At the DFT-r2SCAN level, HfN (P6_3/mmc) shows an average volume per atom of 11.6 A^3/atom. When HfN (Fm-3m) is measured, the volume is 11.53 Å³/atom (diffraction). According to r2SCAN+U, AgMgCo2F8 (Amm2) has an average volume per atom of 12.2 A^3/atom. According to r2SCAN+D3(BJ), Sn2PtS4Se2 (C2/m) (ε_biax = +0.5% in the (100) plane) has an average volume per atom of 22.9 A^3/atom. At the MACE-MPA-0 (machine-learned potential) level, MgPbSnTe3 (P3m1) shows an average volume per atom of 31.7 A^3/atom. According to DFT-r2SCAN, Mg5AgIn2Ga2 (P4/mbm) has an average volume per atom of 21.4 A^3/atom. According to DFT-PBEsol, Al4P3As (R3m) (at a pressure of 6 GPa) has an average volume per atom of 19.8 A^3/atom. At the LAK level, NbCo2Ti (Fm-3m) shows an average volume per atom of 14.8 A^3/atom. According to DFT-HSE06, ScGaN2 (P4/nmm) has an average volume per atom of 10.5 A^3/atom. At the r2SCAN+rVV10 level, Rb2SiF6 (Fm-3m) shows an average volume per atom of 15.9 A^3/atom. According to HSE06+D3, CSe (Pnma) (at a pressure of 0.5 GPa) has an average volume per atom of 29.0 A^3/atom. According to DFT-r2SCAN, Zr3MnRuAlO (F-43m) has an average volume per atom of 15.8 A^3/atom. At the HSE06+D3(BJ) level, NbSnS4 (P2/m) shows an average volume per atom of 20.4 A^3/atom. According to DFT-r2SCAN, Cu2Cr3HfS8 (Pmna) has an average volume per atom of 17.8 A^3/atom. At the DFT-r2SCAN level, Sc4RhCu2Ag (R-3m) shows an average volume per atom of 17.6 A^3/atom. At the DFT-r2SCAN level, Cu3Ag (P4/nmm) shows an average volume per atom of 12.9 A^3/atom. At the DFT-r2SCAN level, HfZr2 (Cmcm) shows an average volume per atom of 23.1 A^3/atom. According to DFT-r2SCAN, Sc3As2S (Immm) has an average volume per atom of 19.6 A^3/atom. At the r2SCAN+D3(BJ) level, HfSeTe (P3m1) shows an average volume per atom of 28.0 A^3/atom. At the MS-PBEl level, Zr2CoAs2 (P6_3/mmc) shows an average volume per atom of 17.3 A^3/atom. At the r2SCANh level, mixed-valence perovskite CsAuBr3 shows an average volume per atom of 35.2 A^3/atom. At the DFT-PBEsol level, NaLa2TaO6 (P21/c) (-1.5% biaxial strain in the (001) plane) shows an average volume per atom of 13.5 A^3/atom. According to r2SCAN+rVV10, RbGeSbTe3 (P2_1/m) has an average volume per atom of 36.0 A^3/atom. At the DFT-r2SCAN level, LaIrAl5 (P4/mmm) shows an average volume per atom of 19.4 A^3/atom. At the DFT-r2SCAN level, MnAsTe (P2_1/c) shows an average volume per atom of 23.8 A^3/atom. At the PET-OMat-S (machine-learned potential) level, Ti3Nb2Ru3 (Cmmm) shows an average volume per atom of 15.7 A^3/atom. According to SevenNet-l3i5 (machine-learned potential), Ca3SeSi2C (Cmmm) has an average volume per atom of 28.9 A^3/atom. According to r2SCAN+rVV10, Tl4CdI6 (P4/mnc) has an average volume per atom of 36.8 A^3/atom. Measurements on it find a volume of 37.19 Å³/atom (293 K, diffraction). According to DFT-HSE06, Mo2PtCu (Pmm2) has an average volume per atom of 14.3 A^3/atom. At the DFT-r2SCAN level, Mg5Zn2In4 (Pbam) shows an average volume per atom of 21.1 A^3/atom. According to DFT-PBEsol, Y2Zr2N3 (C2/m) has an average volume per atom of 15.1 A^3/atom. According to DFT-PBEsol, Ba3SrBr4I4 (I4mm) has an average volume per atom of 35.9 A^3/atom. According to r2SCAN+rVV10, a random mixed crystal of InAs0.244Sb0.756 (F-43m) has an average volume per atom of 33.0 A^3/atom.